Cs2HgGeSe4 (I-42m); PET-OMAD-S (machine-learned potential); lowest optical phonon at the zone centre (negative if imaginary) 34.84 cm⁻¹
La2TiRh3As4 (P-4m2, no. 115); r²SCAN; formation energy -1.10 eV/atom
Li4UO5 (I4/m, no. 87), Vac_{Li}; r2SCAN with HSE06 band edges (remark: further charges may be stable); transition level above valence band (0/-1) 0.85 eV; transition level below conduction band (0/-1) 3.19 eV
lanthanum silver oxysulfide (P4/nmm, no. 129); PBEsol; volume 17.9 Å³/atom [measured: volume 18.74 Å³/atom (diffraction)]